{"formula": "double perovskite LiLa2RuO6", "xc": "DFT-HSE06", "largest atomic magnetic moment [μB]": 1.62, "volume magnetization μ0M [T]": 0.00, "observed": "ordered moment 2.2 μB (for Ru, give or take 0.2, by neutron diffraction)"}
{"formula": "K3MoF6", "sg": "P21/c", "xc": "r2SCAN+U", "remark": "the magnetic order is undecided", "largest atomic magnetic moment [μB]": 1.75, "volume magnetization μ0M [T]": 0.20, "energy change from FM to the most stable non-FM ordering [meV per magnetic atom]": 0.0}
{"formula": "Ba2RuTaO6", "sg": "Fm-3m", "xc": "DFT-PBEsol", "bulk modulus K [GPa]": 188}
{"formula": "Li3BiBr6", "sg": "R3", "xc": "DFT-r2SCAN", "ΔEf [eV/atom]": -1.36}
{"formula": "Rb2LiAlF6", "sg": "R-3m", "case": "non-spin-polarized", "xc": "DFT-PBE", "density [g/cm^3]": 3.69, "atomisation energy per atom [eV/atom]": 4.53}
{"formula": "PbTiF6", "sg": "R-3", "case": "non-spin-polarized", "xc": "DFT-r2SCAN", "density [g/cm^3]": 5.91, "atomisation energy per atom [eV/atom]": 4.88}
{"formula": "SnBrF", "sg": "Cmcm", "xc": "r2SCAN+rVV10", "remark": "without LO-TO splitting", "ω_max(Γ) [cm^-1]": 306}
{"formula": "MgGeN2", "sg": "P3m1", "case": "+0.75% biaxial strain in the (0001) plane", "xc": "AM05", "mean atomic volume [Å³ per atom]": 12.4}
{"formula": "RaBaPbTeO6", "sg": "R3", "xc": "DFT-HSE06", "theoretical smallest direct band-gap energy Eg,dir [eV]": 4.14, "density [g/cm^3]": 8.01, "formation energy with respect to competing phases [meV atom⁻¹]": 2}
{"formula": "Al", "case": "-0.75% isotropic strain within the (001) plane", "xc": "DFT-PBE", "average DOS within approximately ±0.2 eV of the Fermi level [states/eV per atom]": 0.381, "Fermi velocity averaged over the Fermi surface [10⁵ m/s]": 14.88, "Drude plasma energy ħω_p averaged over directions [eV]": 12.44, "bare in-plane plasma frequency ωp,ab [eV]": 12.41, "ωp ∥ c [eV]": 12.50, "direction-averaged ρλ [10⁻¹⁶ Ω m²]": 5.020, "observed": "unstrained Al (Fm-3m): plasma energy 15.3 eV (Drude fit to optical data), plasma energy 14.8 eV, plasma energy 14.76 eV (Drude parameter), product of resistivity and mean free path 7.6 10⁻¹⁶ Ω m² (single crystal, by Fuchs' model, residual resistivity against thickness)"}
{"formula": "Tl2PaUO6", "sg": "Fm-3m", "xc": "r2SCAN+U", "density [g/cm^3]": 9.79, "formation energy with respect to competing phases [meV atom⁻¹]": 0}
{"formula": "PbMnO3", "sg": "Pnma", "xc": "r2SCAN+U", "magnetization M [μB/atom]": 0.00}
{"formula": "(1 1 0)-oriented Ti3Pd5 surface", "sg": "P4/mmm", "case": "thickness t = 11.7 Å", "xc": "PET-OMAD-S (machine-learned potential)", "specific surface energy [J/m²]": 1.61}
{"formula": "Li4Mn3O8", "sg": "F222", "xc": "r2SCAN+U", "density [g/cm^3]": 4.12}
{"formula": "Pt3Sb", "sg": "I4/mmm", "xc": "DFT-r2SCAN", "magnetization M [μB/atom]": 0.00}
{"formula": "Cu2ZnGa", "sg": "P-3m1", "xc": "PBEsol, quasi-harmonic to first order", "linear thermal expansivity α averaged from 300 K to 1000 K using the PBEsol functional [ppm/°C]": 16.7, "αL (directional mean, 300 K, PBEsol) [ppm/°C]": 16.1, "thermodynamic Gruneisen parameter γth from PBEsol at T = 300 K": 1.96, "PBEsol temperature derivative of pressure at constant volume at 300 K [MPa/K]": 5.77}
{"formula": "Mg5Ga3Sn", "sg": "Amm2", "xc": "DFT-r2SCAN", "density [g/cm^3]": 3.96, "formation energy with respect to competing phases [meV atom⁻¹]": 97, "atomisation energy per atom [eV/atom]": 2.36, "DOS(EF) [per eV per atom]": 0.27}
{"formula": "alpha-Sr2VO4", "case": "transition: Néel", "xc": "r2SCAN linear response", "θCW (linear response) [K]": -234, "magnon bandwidth from linear-response theory [meV]": 148, "spin-wave speed c from linear-response exchange parameters [km s⁻¹]": 62.4, "observed": "Curie-Weiss temperature 47 K (tetragonal, polycrystal, Curie-Weiss fit above 100 K, SQUID magnetometry)"}
{"formula": "LiBaBi", "sg": "P4/nmm", "xc": "r2SCAN+rVV10", "ΔEf [eV/atom]": -1.03}
{"formula": "Bi3O2NBr2", "sg": "Imm2", "xc": "r2SCAN+rVV10", "magnetization M [μB/atom]": 0.00}
{"formula": "TaNbO2N2", "sg": "P21", "xc": "r2SCANh", "theoretical smallest direct band-gap energy Eg,dir [eV]": 3.00, "density [g/cm^3]": 8.71, "formation energy with respect to competing phases [meV atom⁻¹]": 0}
{"formula": "NaMg4LaP4", "sg": "P2/m", "xc": "PBEsol+D3(BJ)", "hole effective mass (harmonic mean over directions) [m0]": 0.358}
{"formula": "SrAs3", "sg": "C2/m", "xc": "r2SCAN+rVV10", "mean atomic volume [Å³ per atom]": 26.6}
{"formula": "BaAg2CuTe3", "sg": "P4/nmm", "xc": "DFT-r2SCAN", "current spin polarisation (positive for majority spin) [%]": 0.0, "max. eigenvalue of the ωp tensor [eV]": 4.40, "ρ0λ [10⁻¹⁶ Ω m²]": 49.8, "best-axis ρλ product [10⁻¹⁶ Ω m²]": 33.2, "Fermi velocity [10⁵ m/s]": 12.84}